Simulation summary

We ran r2SCAN on ZrScN (P3m1) and found that its calculated band gap is 0.00 eV.
We ran r2SCAN on FeMn2Si (Pmmm) and found that its interband imaginary permittivity ε″ at 3 eV is 15 and its interband imaginary permittivity ε″ at 5 eV is 8.9.
When HgCa2SrF8 (Pmmm) is calculated with r2SCAN, the average volume per atom is 14.3 Å3/atom.
We ran r²SCAN+rVV10 with HSE06 band edges on interstitial Ag in AgGaTe2 (I-42d) (in the growth that favours it most) and found that its formation energy E_f of the defect with charge +1 for a Fermi level at the top of the valence band is 0.34 eV, its formation energy E_f of the defect with charge 0 for a Fermi level at the top of the valence band is 1.57 eV and its formation energy E_f of the defect with charge -1 for a Fermi level at the top of the valence band is 3.17 eV.
We ran PET-OMat-S (machine-learned potential) on the (110) surface of Zn2SeTe (I-42d) (18.6 Å film) and found that its specific surface energy is 0.25 J m⁻².
We ran HSE06 + SOC on electrons in CaAgSeF (P4/nmm) and found that its peak relaxation-time-normalized power factor at room temperature is 2.2 ×10¹⁰ W/(m K² s), its peak relaxation-time-normalized power factor at 600 K is 5.9 ×10¹⁰ W/(m K² s) and its peak relaxation-time-normalized power factor at 900 K is 10 ×10¹⁰ W/(m K² s).
In the lab, MgO (Fm-3m) shows a shear modulus of 129 GPa and a Young's modulus of 332 GPa (Kodak Irtran 5). In the lab, MgO (cubic, Fm-3m) shows a Poisson's ratio of 0.18. In the lab, MgO (periclase, cubic, Fm-3m) shows a density of 3.6 g/cm³. In the lab, MgO (rock salt, Fm-3m) shows a bulk modulus of 162.8 GPa (single crystal, 300 K, Brillouin light scattering with XRD). We ran r2SCAN on MgO (P6_3/mmc) and found that its G is 104 GPa, its Young's modulus (Y) is 258 GPa, its Poisson's ratio is 0.24, its crystal density is 3.58 g/cm3, its bulk modulus (K) is 165 GPa and its universal anisotropy is 0.97.
When USrO2N (I4/mcm) is calculated with r2SCAN, the energy above the convex hull is 0.0 meV atom⁻¹, the cohesive energy (E_coh) is 6.41 eV per atom, the crystal density is 7.97 g/cm3 and the ΔH_f (incl. SOC) is -2.884 eV per atom.